formula	symmetry	case	measured	functional	remark	result
Cr3LiO8	C2/m	-	-	r²SCAN+U	-	electron effective mass along the b axis 2.9 m_e; me* at 16° from [101] 4.3 m_e; effective mass of electrons in the [10−1] direction 11 m_e
Na2S4SnZn	I-4	-	-	r²SCAN	-	ρ 3.03 g cm⁻³; ΔE vs. competing phases 28 meV per atom; cohesive energy Ec 3.33 eV per atom
AgBiCl6Tl	C2	-	-	r²SCAN+rVV10 shifted to the HSE06 gap	-	long-wavelength limit of the optical refractive index n∞ 2.71; optical permittivity ε_opt 7.34; refractive index at a wavelength of 589 nm 1.65; static electronic birefringence 1.112; birefringence at 589 nm 0.559; energy at which direct absorption first reaches 1 per micrometre 0.88 eV
BrCl3Fr6H2	Cm	-	-	r²SCAN	-	atomic volume 43.2 A^3/atom
K4UO2(PO4)2	P42/nmc	-	volume 17.03 Å³/atom (diffraction)	r²SCAN	-	atomic volume 16.6 A^3/atom
La2MgNPt	P4/mmm	-	-	r²SCAN	-	softest optical mode frequency at q = 0 (negative if unstable) 10.10 cm-1
Cu2MgO2Se2Sr2	I4/mmm	-	-	MACE-MPA-0 (machine-learned potential)	without LO-TO splitting	top zone-centre optical mode 549 cm-1
MgSO4·H2O	C2/c	-	-	r²SCAN	-	Mg-projected ⟨ωph⟩ 319 cm-1; H-projected ⟨ωph⟩ 1706 cm-1; S-projected ⟨ωph⟩ 699 cm-1; O-projected ⟨ωph⟩ 509 cm-1
Mn2Pt9W	P4/mmm	-	-	r²SCAN	-	ΔHf -0.44 eV per atom
EuN3Np	Imma	-	-	r²SCAN	-	⟨V_Bader⟩(Eu) 16.8 Å3; ⟨V_Bader⟩(Np) 14.2 Å3; ⟨V_Bader⟩(N) 13.4 Å3
CuS	C2/c	-	CuS (P63/mmc): volume 16.97 Å³/atom (diffraction)	GGA-PBEsol	-	atomic volume 15.4 A^3/atom
BaRuO4F	P-1	-	-	r²SCAN	-	stiffness coefficient c11 72.3 GPa; stiffness coefficient c12 16.5 GPa; stiffness coefficient c13 30.8 GPa; stiffness coefficient c22 54.3 GPa; stiffness coefficient c23 17.2 GPa; stiffness coefficient c33 41.4 GPa
C3NTa4	Pm-3m	-	-	r²SCAN	has imaginary modes	largest imaginary phonon frequency -57 cm-1; largest phonon frequency in the Brillouin zone 671 cm-1
Sr2Te3Zn	Pnma	-	-	r²SCAN+rVV10	-	theoretical VBM–CBM gap 1.79 eV
Al3As2InSb2	R3m	-	-	HSE	-	theoretical minimum vertical band gap 0.917 eV; hole conductivity effective mass (directional harmonic mean) 0.182 m_e
KNa2PO3S	Cm	-1.5% biaxial strain in the (001) plane, other dimensions held	-	GGA-PBEsol	-	theoretical minimum vertical band gap 4.363 eV
Br3I2LiTl4	C2/m	-	-	r²SCAN	-	atomic volume 37.1 A^3/atom
AgAlSe2	P4_2/m	(101) slab, 4.3 Å film	bulk AgAlSe2 (chalcopyrite, I-42d): band gap 2.55 eV	HSEsol	-	theoretical minimum vertical band gap 3.252 eV
CaNi4Sn12	Im-3	-	-	r²SCAN	-	density of states at the Fermi energy 0.43 per eV per atom
Al6Cd4O12S	I-43m	-	-	r²SCAN	-	rigidity modulus 34.6 GPa; Young's modulus (Y) 93.9 GPa; Poisson's ratio 0.36; ρ 4.01 g cm⁻³; bulk modulus 108 GPa; universal elastic anisotropy (AU) 0.21
CoMn2NbO6	P1	-	-	GGA-PBEsol	-	B0 138 GPa
CrNi3Pt4	I4/mmm	-	-	r²SCAN	-	DOS at EF with SOC 1.01 per eV per atom; cohesion energy calculated with SO coupling 4.92 eV per atom
Ca3Mg2Cu2As4	P-3m1	-	-	r²SCAN with spin–orbit coupling	The undoped crystal's own electrons and holes change the coefficient by 10 μV/K or more up to 10¹⁸ per cm³ at 600 K and up to 10¹⁹ at 900 K, and the second set's often at heavier doping and lower temperature too. Those values hang on the gap, and on giving electrons and holes the same relaxation time. r2SCAN usually makes a gap too narrow. HSE06 gives these bands a gap of 0.87 eV	relaxation-time-normalized electrical conductivity of the undoped crystal at 300 K 0.00011 ×10¹⁸ per Ω m s; relaxation-time-normalized electrical conductivity of the undoped crystal at 600 K 0.050 ×10¹⁸ per Ω m s; relaxation-time-normalized electrical conductivity of the undoped crystal at 900 K 0.50 ×10¹⁸ per Ω m s
BaNdMn2O5	P4/mmm	-	-	r²SCAN+U	metallic, and in good metals electrons carry most of the heat	B/G ratio 1.78; longitudinal elastic wave velocity (vl) 6.00 km/s; transverse sound velocity 3.40 km/s; Debye sound velocity vD 3.78 km/s; ΘD 472 K; minimal lattice thermal conductivity (k_min) 1.3 W m-1 K-1